First-principles data

As measured, LiAlO2 (P41212) has a volume of 10.43 Å³/atom (345 K, diffraction). According to PBE, LiAlO2 in R3m has a V/N of 8.3 Å^3/atom. According to HSE06, CsRbLu₂O₄ in #62 has a V/N of 17.1 Å^3/atom. At the PBEsol level, RbNi₃HgS₂ in #166 shows a V/N of 21.6 Å^3/atom. Experiment gives SiC (P63mc) a volume of 10.36 Å³/atom (6-layer polytype, diffraction). According to MEAM (force field), moissanite-6H (silicon carbide) (P63mc before relaxation) has a V/N of 10.4 Å^3/atom. At the LDA level, BeMoO4 in F-43m shows a V/N of 19.1 Å^3/atom. According to r2SCAN+U, Li₂MnVF₆ in #146 has a V/N of 11.3 Å^3/atom. According to r2SCAN, La₄Ac₂O₆Te₃ in #139 has a V/N of 23.2 Å^3/atom. According to PBE, La₂Ga₂I in #194 has a V/N of 28.6 Å^3/atom. According to r2SCAN+rVV10, CaTeI in #14 has a V/N of 32.8 Å^3/atom. According to r2SCAN, Li₂Y₃Mg in #166 (treated as non-magnetic) has a V/N of 27.1 Å^3/atom. At the r2SCAN level, Ga2AlNP2 in Imm2 shows a V/N of 16.9 Å^3/atom. Experimentally, NbC (Fm-3m) has a volume of 11.16 Å³/atom (diffraction). At the r2SCAN level, cubic niobium carbide shows a V/N of 11.2 Å^3/atom.